First-principles data

At the WC level, Mg1 N2 Zr1 (#166) shows an average volume per atom of 11 Å3/atom. According to r2SCAN+rVV10, the (100) surface of Sn5TeSe4 (I4) (ending in Se over Sn) has a mean tensile surface stress (τ_11 + τ_22)/2 of -0.4 N/m. At the HSE06 level, a random alloy of InAs0.889Sb0.111 (F-43m) shows a calculated band gap with SOC of 0.23 eV, a calculated bandgap bowing coefficient b of 0.67 eV and an optical bowing coefficient including spin–orbit interaction of 0.74 eV. At the r2SCAN+rVV10 level, Cl8 Na1 Np1 Tl2 (#10) shows an average volume per atom of 31 Å3/atom. At the r²SCAN level, aragonite-type EuCO3 shows an average volume per atom of 13 Å3/atom. At the PET-OMat-S+D3(BJ) (machine-learned potential) level, B1 CaO (under biaxial strain of -2% in the (110) plane) (remark: without LO-TO splitting) shows an ω_max(Γ) of 323 cm-1. Experiment gives unstrained CaO (Fm-3m) a highest zone-centre phonon of 311 cm⁻¹. According to r²SCAN, Mo1 Si2 Ti1 (#11) (remark: the magnetic order is undecided) has a total magnetic moment per atom of 0.0 Bohr magnetons per atom. At the r²SCAN level, VMoNiIr (Pmmm) shows a bulk elastic modulus of 278 GPa. According to r²SCAN, Al3 La1 Ni1 (#62) has an intraband plasma frequency of 3.14 eV, a root-mean-square Fermi velocity of 3.83 ×10⁵ m/s, a resistivity–mean free path product (ρλ) of 21.1 ×10⁻¹⁶ Ω m², a minimum plasma frequency of 2.12 eV, a largest principal value of ω_p of 4.42 eV and a resistivity × MFP along the best axis of 10.9 ×10⁻¹⁶ Ω m². At the r²SCAN level, Ga9 Hf1 Sc2 (#123) shows a bulk elastic modulus of 90 GPa. According to PBEsol+D3(BJ), AuCu2SbS4 (I-42m) (+2% uniaxial strain along [001], other dimensions held) has a N(E) within ~0.2 eV of E_F of 0.182 states/eV per atom. According to OFR2, Hf1 Rh3 (#221) has an average volume per atom of 15 Å3/atom. Experimentally, it has a volume of 14.96 Å³/atom (diffraction). At the r2SCAN+U+rVV10 level, rhombohedral CrI3 shows a band gap pressure coefficient of -64.6 meV/GPa, a calculated bandgap volume deformation potential α_V of 1.05 eV, a calculated V(∂E_g^dir/∂V) of 0.25 eV, a logarithmic volume derivative of the magnetic moment of 0.19 and a bulk modulus (K) of 16.3 GPa. According to rVV10, a sheet of W2SeTe3 (Pm) (4 layers) has an energy of cleavage of 0.4 J m⁻². According to HSE06, F4 H2 Rb1 Tl1 (#97) has a calculated direct band gap of 6.74 eV, a calculated band gap with SOC of 5.77 eV and a calculated lowest direct energy gap with spin–orbit effects of 6.06 eV. According to r²SCAN, Y3WB7 (Cmcm) (remark: metallic, and in good metals electrons carry most of the heat) has a K/G of 1.13, a speed of longitudinal sound waves of 7.63 km s⁻¹, a sound velocity v_T (shear mode) of 4.86 km s⁻¹, a mean sound speed of 5.34 km s⁻¹, a T_D of 696 K and a κ_min of 1.8 W/m-K. According to r²SCAN, MgS (P63mc) has a conduction-band density-of-states effective mass of 0.28 m_0, an effective conduction band density of states (300 K) of 3.7e+18 cm⁻³, an energy separation to the next conduction band of 1.17 eV, a hole effective mass of 1.9 m_0, a hole DOS mass m_dh of 2.6 m_0 and a VB effective density of states at 300 K of 1.1e+20 cm⁻³. According to r2SCAN + SOC, holes in Ba2CaP2 (P21/c) has a Seebeck coefficient (1e+18 cm⁻³ doping, 600 K) of 739 μV K⁻¹, a Seebeck coefficient (1e+19 cm⁻³ doping, 600 K) of 541 μV K⁻¹, a Seebeck coefficient (1e+20 cm⁻³ doping, 600 K) of 343 μV K⁻¹ and a Seebeck coefficient (1e+21 cm⁻³ doping, 600 K) of 146 μV K⁻¹. At the HSE06 level, Be2 C3 Si2 (#160) shows a calculated direct band gap of 4.57 eV, a D_calc of 2.91 g/cm3 and an E_hull (compound itself excluded from the hull) of 137 meV atom⁻¹. According to r2SCAN + SOC, Cs2FeSe2 (Ibam) has a Fe orbital moment for magnetization along the c axis of 0.063 μB and a Fe orbital moment for magnetization along the a axis of 0.061 μB. According to LDA, Mn2 Nb5 Ta5 (#25) (Pmm2 atomic arrangement with 52% mixed pairs) has a N(E) within ~0.4 eV of E_F of 1.037 states/eV per atom. At the r²SCAN level, Ga1 In1 Sn1 (#107) shows an intensity reflection coefficient at 450 nm of 90 %, an intensity reflection coefficient at 550 nm of 88 %, an intensity reflection coefficient at 633 nm of 89 % and an intensity reflection coefficient at 650 nm of 89 %. According to r2SCAN + SOC, hole carriers in Pt1 Ta1 Te5 (#63) (remark: The undoped crystal's own electrons and holes change the coefficient by 10 μV/K or more up to 10²¹ per cm³ at 300 K, up to 10²¹ at 600 K and up to 10²¹ at 900 K, and the second set's often at heavier doping and lower temperature too. Those values, of which some even have their sign reversed, hang on the overlap, and on giving electrons and holes the same relaxation time. r2SCAN can close a real gap) has a (PF/τ)_max (300 K) of 0.28 ×10¹⁰ W/(m K² s), a (PF/τ)_max (600 K) of 0.74 ×10¹⁰ W/(m K² s) and a (PF/τ)_max (900 K) of 1.2 ×10¹⁰ W/(m K² s). At the r²SCAN level, the (100) surface of W2RhIr5 (Amm2) (ending in WIr3 over WRhIr2) shows a WF of 5.4 eV.